## Sn4Ni3 (R-3m)
r²SCAN results
resistivity ρ_a at T = 300 K: 5.6 μΩ-cm
ρ (I ∥ c) at 300 K: 14 μΩ-cm
measured: Sn4Ni3 (C2/m): resistivity = 28.5 μΩ cm (293 K), resistivity = 28.5 μΩ cm (polycrystal, 295 K, van der Pauw)

## PdAu2Zn2 (R-3m)
PBEsol with spin–orbit coupling results
resistivity ρ_a at T = 300 K: 7.3 μΩ-cm
ρ (I ∥ c) at 300 K: 14 μΩ-cm

## Ga2NiPr (Cmmm)
r²SCAN results
resistivity ρ_a at T = 300 K: 28 μΩ-cm
ρ (I ∥ b) at 300 K: 140 μΩ-cm
ρ (I ∥ c) at 300 K: 29 μΩ-cm

## ζ′-SnAu5
r²SCAN results
resistivity ρ_a at T = 300 K: 15 μΩ-cm
ρ (I ∥ c) at 300 K: 19 μΩ-cm

## TiZrSbP (P63mc)
PBEsol with spin–orbit coupling results
resistivity ρ_a at T = 300 K: 32 μΩ-cm
ρ (I ∥ c) at 300 K: 36 μΩ-cm

## Zr6O (P-31m)
r²SCAN results
resistivity ρ_a at T = 300 K: 78 μΩ-cm
ρ (I ∥ c) at 300 K: 33 μΩ-cm

## BaNi2Si (Pmmn)
r²SCAN results
resistivity ρ_a at T = 300 K: 14 μΩ-cm
ρ (I ∥ b) at 300 K: 11 μΩ-cm
ρ (I ∥ c) at 300 K: 150 μΩ-cm